The ionization potential is 5.58 eV for lanthanum and 5.54 eV for cerium.